Laboratory data

As measured, Zn4Be3(SiO4)3S (genthelvite, P-43n, 46 atoms per cell) is found to have a volume of the unit cell of 533.2 Å³.
As measured, Cs6GaSb3 (P21/m, 20 atoms per cell, diffraction) is found to have a volume of the unit cell of 880.2 Å³.
U2PdS4 (Fdd2, Z = 8, diffraction) was studied experimentally, and its volume of the unit cell equals 1182 Å³.
As measured, RhF3 (RhF3 type, R-3c, hexagonal axes, 24 atoms per cell) is found to have a volume of the unit cell of 278.7 Å³.
MoS2 (hexagonal, P63/mmc, Z = 2) was studied experimentally, and its volume of the unit cell equals 105.7 Å³.
As measured, C5H2S2 (C2221, Z = 8, 293 K, diffraction) is found to have a volume of the unit cell of 977.1 Å³.
Ti9Co2Ru18B8 (P4/mbm, Z = 2, 298 K) was studied experimentally, and its volume of the unit cell equals 912.7 Å³.
Li3N (P6/mmm, P6/mmm, Z = 1) was studied experimentally, and its volume of the unit cell equals 45.13 Å³.
Dy (hcp, P63/mmc, 2 atoms per cell) was studied experimentally, and its volume of the unit cell equals 63.02 Å³.
GdFeTeO6 (rosiaite-type superstructure, P-31c, Z = 2, powder XRD) was studied experimentally, and its volume of the unit cell equals 227.7 Å³.
Ba2CaTl2Cu2O8 (I4/mmm, Z = 2, diffraction) was studied experimentally, and its volume of the unit cell equals 435.5 Å³.
FeS (mackinawite, P4/nmm, Z = 2, sulfur-deficient FeS1-x, x 0.04-0.07) was studied experimentally, and its volume of the unit cell equals 67.93 Å³.
WTe2 (Pmn21, 12 atoms per cell, single crystal, 113 K, single-crystal X-ray diffraction) was studied experimentally, and its volume of the unit cell equals 304.6 Å³.
Li2Pt (P6/mmm, 3 atoms per cell, diffraction) was studied experimentally, and its volume of the unit cell equals 40.56 Å³.
As measured, Sr3Al2O6 (Pa-3, 264 atoms per cell, neutron powder diffraction) is found to have a volume of the unit cell of 3976 Å³.
As measured, UMn2Si2 (I4/mmm, 10 atoms per cell, diffraction) is found to have a volume of the unit cell of 157.5 Å³.